{"formula": "Heusler ScPd2Sn", "sg": "Fm-3m", "xc": "r²SCAN", "near-Fermi-level density of states (DOS, window half-width ≈ 0.2 eV) [states/eV per atom]": 0.452, "average band velocity magnitude at EF [10⁵ m/s]": 5.299}
{"formula": "Mg₂Rb₂O₃", "sg": "I2₁3", "xc": "HSE", "calculated minimum direct band gap [eV]": 3.06, "D_calc [g/cm³]": 2.85}
{"formula": "Cu₅Li₉Si₅", "sg": "I4̄", "case": "wavelength: 532, thickness: 10", "xc": "GGA-PBEsol", "CIELAB a*": 2, "b* color value (+ yellow, − blue)": 75, "chroma": 75, "fraction of incident solar radiation absorbed by a flat surface [%]": 24, "visible light transmittance of a film 10 nm thick [%]": 81, "bandwidth of hyperbolic dispersion [eV]": 0.00}
{"formula": "CaSO₄", "sg": "P6₂22", "xc": "GGA-PBE", "volume [Å³/atom]": 15.3, "experimental value": "volume = 14.73 Å³/atom (diffraction)"}